First-principles data

ZrTaRu₂ [P4/mmm] by PBEsol+DMFT → electronic heat capacity coefficient 8.160 mJ/(mol K²)
AuSb2Xe2F12 [P-1] by r2SCAN+rVV10 → heat capacity at constant volume (50 K) 131 J/(mol K), heat capacity at constant volume (100 K) 218 J/(mol K), heat capacity at constant volume (200 K) 309 J/(mol K), heat capacity at constant volume (298 K) 355 J/(mol K), heat capacity at constant volume (600 K) 403 J/(mol K), heat capacity at constant volume (1000 K) 416 J/(mol K)
CaAu3AlSn [C2/c] by r2SCAN meta-GGA → convex hull distance ΔE_hull 112 meV/atom, crystal binding energy relative to isolated atoms 3.68 eV per atom, density of states at the Fermi level 0.29 per eV per atom, Sommerfeld parameter γ from the bare DOS at E_F 4.14 mJ/(mol K²), volumetric mass density 9.89 g/cm^3, ΔH_f (incl. SOC) -0.485 eV per atom
PtGa co-doped with Ni (1 of 12 Pt sites) and Al (4 of 12 Ga sites) by r2SCAN meta-GGA → relative volume change upon formation from the pure elements -11.7 %, formation enthalpy -0.796 eV/atom, energy above the convex hull of competing phases 0.0013 eV/atom
MgAg5 [C2/m] by r2SCAN meta-GGA → convex hull distance ΔE_hull 7 meV/atom, crystal binding energy relative to isolated atoms 2.76 eV per atom, density of states at the Fermi level 0.27 per eV per atom, Sommerfeld parameter γ from the bare DOS at E_F 3.78 mJ/(mol K²), volumetric mass density 8.96 g/cm^3
GaBP₂ [Cm] by r2SCAN meta-GGA → mean coefficient of linear thermal expansion at T = 300 K 4.196 ppm/°C, Grüneisen γ(300 K) 0.724, C_p at 300 K 76.16 J/(mol K), entropy S at T = 298.15 K 72.08 J/(mol K)
ZrV₂CuN [P4/mmm], cell parameters taken from ZrTi₂CuN by PBEsol+DMFT → electronic heat capacity coefficient 19.905 mJ/(mol K²)
YAgIn₂ [I4/mmm] by r2SCAN meta-GGA → convex hull distance ΔE_hull 2 meV/atom, crystal binding energy relative to isolated atoms 3.41 eV per atom, density of states at the Fermi level 0.31 per eV per atom, Sommerfeld parameter γ from the bare DOS at E_F 2.92 mJ/(mol K²), volumetric mass density 7.70 g/cm^3
SrMg₆Cu₂ [P4/mmm] by r2SCAN meta-GGA → convex hull distance ΔE_hull 72 meV/atom, crystal binding energy relative to isolated atoms 2.23 eV per atom, density of states at the Fermi level 0.44 per eV per atom, Sommerfeld parameter γ from the bare DOS at E_F 9.36 mJ/(mol K²), volumetric mass density 2.99 g/cm^3
changchengite (IrBiS) by r2SCAN meta-GGA → lowest optical phonon frequency at Γ (imaginary shown as negative) 84.79 cm⁻¹, mean coefficient of linear thermal expansion at T = 300 K 7.365 ppm/°C, Grüneisen γ(300 K) 1.572, C_p at 300 K 69.90 J/(mol K), entropy S at T = 298.15 K 95.58 J/(mol K)
La₂MnRh₃Sb₄ [P4̄m2] by r2SCAN meta-GGA → convex hull distance ΔE_hull 47 meV/atom, crystal binding energy relative to isolated atoms 4.65 eV per atom, density of states at the Fermi level 0.43 per eV per atom, Sommerfeld parameter γ from the bare DOS at E_F 10.2 mJ/(mol K²), volumetric mass density 8.43 g/cm^3, ΔH_f (incl. SOC) -0.882 eV per atom
SrO [P6₃/mmc] by r2SCAN meta-GGA → lowest optical phonon frequency at Γ (imaginary shown as negative) 117.1 cm⁻¹, mean coefficient of linear thermal expansion at T = 300 K 13.30 ppm/°C, in-plane (⊥ c) coefficient of linear thermal expansion at 300 K 13.57 ppm/°C, c-axis coefficient of thermal expansion (CTE) at 300 K 12.77 ppm/°C, Grüneisen γ(300 K) 1.634, C_p at 300 K 45.36 J/(mol K) [measured: SrO (Fm-3m): linear thermal expansion coefficient 13.9 10⁻⁶/K (293 to 1473 K), heat capacity 45 J/(mol K) (298.15 K, evaluated compilation); SrO (NaCl type, Fm-3m): linear thermal expansion coefficient 13.5 10⁻⁶/K; SrO (cubic, Fm-3m): linear thermal expansion coefficient 13.5 10⁻⁶/K (293 to 923 K); SrO (rock salt, Fm-3m): Grüneisen parameter 1.694 (298 K, thermodynamic, from expansion, bulk modulus and heat capacity)]
Ta₃VCr₈ [P3m1] by r2SCAN meta-GGA → convex hull distance ΔE_hull 149 meV/atom, crystal binding energy relative to isolated atoms 4.58 eV per atom, density of states at the Fermi level 0.83 per eV per atom, Sommerfeld parameter γ from the bare DOS at E_F 23.5 mJ/(mol K²), volumetric mass density 10.46 g/cm^3, ΔH_f (incl. SOC) 0.118 eV per atom
Ba₂ScPd₃Sb₄ [P4̄m2] by r2SCAN+rVV10 → convex hull distance ΔE_hull 55 meV/atom, crystal binding energy relative to isolated atoms 4.29 eV per atom, density of states at the Fermi level 0.34 per eV per atom, Sommerfeld parameter γ from the bare DOS at E_F 8.1 mJ/(mol K²), volumetric mass density 7.39 g/cm^3, ΔH_f (incl. SOC) -0.967 eV per atom
Au₅As₃ [Amm2] by r2SCAN meta-GGA → convex hull distance ΔE_hull 95 meV/atom, crystal binding energy relative to isolated atoms 3.15 eV per atom, density of states at the Fermi level 0.27 per eV per atom, Sommerfeld parameter γ from the bare DOS at E_F 5.12 mJ/(mol K²), volumetric mass density 12.86 g/cm^3, ΔH_f (incl. SOC) 0.068 eV per atom
Fe2RhGa [F-43m] by r2SCAN meta-GGA → convex hull distance ΔE_hull 73 meV/atom, crystal binding energy relative to isolated atoms 4.69 eV per atom, density of states at the Fermi level 0.76 per eV per atom, Sommerfeld parameter γ from the bare DOS at E_F 7.12 mJ/(mol K²), volumetric mass density 9.25 g/cm^3